Simulation summary

| compound | space group | system | method | result | measured |
|---|---|---|---|---|---|
| B2 RuTi | - | - | PET-OMat-S (machine-learned potential) | ΔH_f -0.75 eV atom⁻¹ | formation enthalpy -0.7981 eV/atom (calorimetry) |
| Mn3 Sb4 Ti1 | #194 | - | r2SCAN meta-GGA | density ρ 6.73 g/cm³; decomposition energy ΔE_d (compound minus competing phases) 24 meV/atom; cohesive energy E_c 3.36 eV atom⁻¹; DOS at the Fermi level 0.54 per eV per atom | - |
| PtBr2 (platinum dibromide) | #58 | - | r²SCAN+rVV10 | volume per atom 26.3 A^3/atom | - |
| RhPS | P213 | temperature: 300 | Boltzmann equation in PET-MAD, on a structure that the potential relaxed and DFT didn't | isotropic average of the lattice thermal conductivity κ_l at 300 K from MLP-based BTE calculations 38.88 W/(m K); maximum directional lattice thermal conductivity κ_lat at T = 300 K (BTE with MLIP force constants) 38.88 W/(m K); smallest principal value of the MLIP-based BTE lattice thermal conductivity tensor at 300 K 38.88 W/(m K); lattice thermal conductivity anisotropy ratio κ_max/κ_min at 300 K (BTE, machine-learned potential) 1.00; mean lattice contribution to the thermal conductivity at 300 K with all elements monoisotopic (Boltzmann equation, machine-learnt potential) 39.25 W/(m K); mean relative phonon linewidth at 300 K (BTE, machine-learning potential) 0.3 % | - |
| Cu1 Mn1 Ti2 | #123 | double counting: fixed, kelvin: 600 | PBEsol+DMFT at 600 K with a fixed double counting, paramagnetic | E_g (DMFT, paramagnetic) 0.0 eV; DFT+DMFT mass enhancement factor 1.2; Sommerfeld constant per formula unit calculated within DMFT 9.1 mJ/(mol K²); largest long-lived local moment along one axis in paramagnetic DMFT 0.1 μB; maximum DMFT instantaneous local moment √⟨m_z²⟩ 1.82 μB | - |
| Si2PF11 | P3m1 | - | the Bethe-Salpeter equation for an X-ray absorption spectrum (on r²SCAN's bands) | BSE absorption cross-section at the first P K-edge peak 1.249 Mb | - |
| Mg2Si (magnesium silicide) | #225 | ε_[110] = -2.25%, uniaxial | r2SCAN meta-GGA | calculated E_g^dir 2.274 eV | unstrained Mg2Si (Fm-3m): smallest direct gap 2.17 eV (roughly, at 77 K, by reflectivity) |
| KSrNbO4 | P4/nmm | - | HSE06 hybrid DFT | calculated smallest valence-to-conduction band separation at the same k-point 3.13 eV | - |
| F2 O1 Te1 | #76 | - | r²SCAN+rVV10 | density ρ 4.82 g/cm³; cohesive energy E_c 3.59 eV atom⁻¹ | - |
| Bi3 Na1 O6 | #12 | - | rev-vdW-DF2 | density ρ 6.75 g/cm³; decomposition energy ΔE_d (compound minus competing phases) 167 meV/atom | - |
| Ag1 Sb1 Sr1 | #194 | - | DFT (PBE) | density ρ 6.04 g/cm³; decomposition energy ΔE_d (compound minus competing phases) -113 meV/atom; cohesive energy E_c 3.04 eV atom⁻¹; DOS at the Fermi level 0.014 per eV per atom | - |
| Mg1 Ni1 P1 | #62 | - | r2SCAN meta-GGA | net magnetic moment μ 0.00 μB/atom | - |